Simulation summary

Ni₃Fe₂V(PO₄)₆ in R3 / r2SCAN+U / volume per atom: 11.7 Å³ per atom
Se₂S in P1 / r2SCAN+rVV10 / volume per atom: 28.5 Å³ per atom
SnGe₃C₂ in Cm, under 2 GPa pressure / HSE12s / volume per atom: 15.9 Å³ per atom
RuB in P6₃/mmc / SOGGA / volume per atom: 9.9 Å³ per atom
VPd₃Se₄ in P4̄3m / optB88-vdW / volume per atom: 25.5 Å³ per atom
Gd2SiB in Amm2 / r²SCAN / volume per atom: 19.7 Å³ per atom
BaCu in R3̄m / GGA-PBEsol / volume per atom: 33.5 Å³ per atom
Ge3Cl5F in Cm / r2SCAN+rVV10 / volume per atom: 25.9 Å³ per atom
SrSi in Immm / r²SCAN / volume per atom: 28.0 Å³ per atom [experimental value: SrSi (Cmcm): volume 27.64 Å³/atom (diffraction)]
Ba₂Ag₃Ga₅ in P4̄m2 / r²SCAN / volume per atom: 23.3 Å³ per atom
In₃GaBSb₅ in R3m / GGA-PBEsol / volume per atom: 30.0 Å³ per atom
Bi₄CoRh₃Te₄ in R3 / r2SCAN+rVV10 / volume per atom: 22.8 Å³ per atom
HgBeZn₂S₂Se₂ in P2 / AM05 / volume per atom: 20.9 Å³ per atom
VMoNbS₆ in Cm, biaxial ε_∥ = -1%, (001) plane / r2SCAN+D3(BJ) / volume per atom: 17.7 Å³ per atom
Au₄Ni₃ in I4/mmm / EAM (force field) / volume per atom: 14.5 Å³ per atom
YGa2AlN4 in Pm / SCAN / volume per atom: 12.6 Å³ per atom